Calculations on LaSr3Si8 (P-4m2) with r2SCAN yield a rigidity modulus of 45.5 GPa, a Young's modulus E of 110 GPa, a transverse contraction ratio of 0.21, a density of 3.84 g/cm³, a bulk modulus of 63.0 GPa and a universal anisotropy index A^U of 0.30.

With r2SCAN, we obtain for Ag3TeSe (R32) a rigidity modulus of 15.7 GPa, a Young's modulus E of 42.7 GPa, a transverse contraction ratio of 0.36, a density of 7.46 g/cm³, a bulk modulus of 50.6 GPa and a universal anisotropy index A^U of 0.24.

With PBEsol, we obtain for Li4C4Sb (P21/m) a rigidity modulus of 48 GPa and a Young's modulus E of 121 GPa.

Calculations on PtSr8P2 (C2/m) with r2SCAN yield a rigidity modulus of 13.5 GPa, a Young's modulus E of 34.2 GPa, a transverse contraction ratio of 0.27, a density of 3.61 g/cm³, a bulk modulus of 24.3 GPa and a universal anisotropy index A^U of 0.71.

With r2SCAN, we obtain for orthorhombic perovskite OsNaO3 a rigidity modulus of 99 GPa and a Young's modulus E of 248 GPa.

Calculations on Ni2Co10BP11 (Pm) with PBEsol yield a rigidity modulus of 116 GPa and a Young's modulus E of 297 GPa.

With r2SCAN, we obtain for Ga2RhNiCa (I-4m2) a rigidity modulus of 41.5 GPa, a Young's modulus E of 109 GPa, a transverse contraction ratio of 0.31, a density of 6.55 g/cm³, a bulk modulus of 94.4 GPa and a universal anisotropy index A^U of 0.33.

With r2SCAN, we obtain for SrCaPb (Pnma) a rigidity modulus of 20.4 GPa, a Young's modulus E of 50.0 GPa, a transverse contraction ratio of 0.22, a density of 5.19 g/cm³, a bulk modulus of 29.9 GPa and a universal anisotropy index A^U of 0.22.

With r2SCAN, we obtain for Nb3HfC3N (P4/mmm) a rigidity modulus of 196 GPa and a Young's modulus E of 477 GPa.

With r2SCAN, we obtain for CrGa4Co3Sr8As4O12 (P-42m) a rigidity modulus of 58 GPa and a Young's modulus E of 145 GPa.

With r2SCAN, we obtain for Ca3Si (Pnma) a rigidity modulus of 17.7 GPa, a Young's modulus E of 43.4 GPa, a transverse contraction ratio of 0.23, a density of 1.94 g/cm³, a bulk modulus of 26.8 GPa and a universal anisotropy index A^U of 0.83.

Calculations on Mn2CaSr4O6S2 (P-4m2) with r2SCAN yield a rigidity modulus of 34.5 GPa, a Young's modulus E of 91.7 GPa, a transverse contraction ratio of 0.33, a density of 4.36 g/cm³, a bulk modulus of 88.2 GPa and a universal anisotropy index A^U of 1.4.

With r2SCAN, we obtain for CuRhCa4 (C2/c) a rigidity modulus of 13.8 GPa, a Young's modulus E of 36.1 GPa, a transverse contraction ratio of 0.31, a density of 3.22 g/cm³, a bulk modulus of 31.4 GPa and a universal anisotropy index A^U of 1.5.

With r2SCAN, we obtain for Al5Cu4La2 (Fmmm) a rigidity modulus of 41.2 GPa, a Young's modulus E of 106 GPa, a transverse contraction ratio of 0.28, a density of 5.42 g/cm³, a bulk modulus of 78.0 GPa and a universal anisotropy index A^U of 1.4.

With r2SCAN, we obtain for GaVTi2 (P4/mmm) a rigidity modulus of 44.4 GPa, a Young's modulus E of 119 GPa, a transverse contraction ratio of 0.35, a density of 5.75 g/cm³, a bulk modulus of 130 GPa and a universal anisotropy index A^U of 3.2.

Calculations on SnPd3La4 (Pmm2) with r2SCAN yield a rigidity modulus of 18.5 GPa, a Young's modulus E of 50.6 GPa, a transverse contraction ratio of 0.37, a density of 7.52 g/cm³, a bulk modulus of 65.4 GPa and a universal anisotropy index A^U of 0.47.

As measured, ZnErCsTe3 (Cmcm) has a density of 5.916 g/cm³ (orthorhombic, 153 K, calculated from X-ray cell). With r²SCAN+rVV10, we obtain for ZnErCsTe3 (Cmcm) a rigidity modulus of 15.5 GPa, a Young's modulus E of 38.1 GPa, a transverse contraction ratio of 0.23, a density of 5.91 g/cm³, a bulk modulus of 22.3 GPa and a universal anisotropy index A^U of 1.1.

With r²SCAN+rVV10, we obtain for Bi2YLa3 (P-4m2) a rigidity modulus of 25.0 GPa, a Young's modulus E of 64.5 GPa, a transverse contraction ratio of 0.29, a density of 7.62 g/cm³, a bulk modulus of 51.8 GPa and a universal anisotropy index A^U of 0.48.

With r2SCAN, we obtain for Al9Ni2Ba (P6/mmm) a rigidity modulus of 53 GPa and a Young's modulus E of 131 GPa.

With r2SCAN, we obtain for V2TiSb (P42/mmc) a rigidity modulus of 65.2 GPa, a Young's modulus E of 164 GPa, a transverse contraction ratio of 0.26, a density of 6.99 g/cm³, a bulk modulus of 112 GPa and a universal anisotropy index A^U of 0.49.

Calculations on La3Ge2Si (Cmcm) with r2SCAN yield a rigidity modulus of 39 GPa and a Young's modulus E of 97 GPa.

Calculations on Sn6PdSr (Amm2) with r2SCAN yield a rigidity modulus of 16.3 GPa, a Young's modulus E of 43.6 GPa, a transverse contraction ratio of 0.34, a density of 7.00 g/cm³, a bulk modulus of 44.0 GPa and a universal anisotropy index A^U of 1.1.

With r2SCAN, we obtain for WMg3N4 (Pmn21) a rigidity modulus of 62 GPa and a Young's modulus E of 160 GPa.

Calculations on AgCrS2 (R-3m) with r2SCAN yield a rigidity modulus of 21.5 GPa, a Young's modulus E of 59.1 GPa, a transverse contraction ratio of 0.37, a density of 4.75 g/cm³, a bulk modulus of 70.7 GPa and a universal anisotropy index A^U of 11.

Calculations on CdMgY (P-62m) with r2SCAN yield a rigidity modulus of 23 GPa and a Young's modulus E of 62 GPa.

Calculations on germanium arsenide (C2/m) with r2SCAN yield a rigidity modulus of 18 GPa and a Young's modulus E of 44 GPa.

Calculations on Pt4Sr2P3 (I-4m2) with r2SCAN yield a rigidity modulus of 35.9 GPa, a Young's modulus E of 98.5 GPa, a transverse contraction ratio of 0.37, a density of 10.3 g/cm³, a bulk modulus of 127 GPa and a universal anisotropy index A^U of 2.7.

Calculations on TiMnTe4 (P-3m1) with r²SCAN+rVV10 yield a rigidity modulus of 15.4 GPa, a Young's modulus E of 39.5 GPa, a transverse contraction ratio of 0.28, a density of 6.26 g/cm³, a bulk modulus of 27.5 GPa and a universal anisotropy index A^U of 2.3.

Calculations on CoY2C4 (Ibam) with r2SCAN yield a rigidity modulus of 67.3 GPa, a Young's modulus E of 175 GPa, a transverse contraction ratio of 0.30, a density of 5.24 g/cm³, a bulk modulus of 144 GPa and a universal anisotropy index A^U of 0.73.

Calculations on SnGa4Sb2Se (I-42m) with r²SCAN+rVV10 yield a rigidity modulus of 31 GPa and a Young's modulus E of 79 GPa.

Experimentally, CuAl2 (I4/mcm) has a shear modulus of 41.4 GPa (4.2 K, ultrasonic pulse-echo). Experimentally, CuAl2 (theta phase, I4/mcm) has a Young's modulus of 109.9 GPa (4.2 K, pulse-echo-overlap ultrasound). Calculations on copper dialuminide (P4/mmm) with r²SCAN+rVV10 yield a rigidity modulus of 34 GPa and a Young's modulus E of 93 GPa.

With r2SCAN, we obtain for praseodymium oxyiodide (P4/nmm) a rigidity modulus of 17 GPa and a Young's modulus E of 42 GPa.